Researchers measured PuB4 (UB4 type, P4/mbm, 20 atoms per cell) and found that its volume of the unit cell is 202.3 Å³, or 10.12 Å³ per atom. When Ba3Si6O12N2 (P-3, Z = 1) is measured, the volume of the unit cell is 316.6 Å³, or 13.77 Å³ per atom. When C3H3ON (P21/c, Z = 4, 298 K, diffraction) is measured, the volume of the unit cell is 312.5 Å³, or 9.77 Å³ per atom. When CdH7C4SN3O6 (P-1, 44 atoms per cell, 298 K, diffraction) is measured, the volume of the unit cell is 479.1 Å³, or 10.89 Å³ per atom.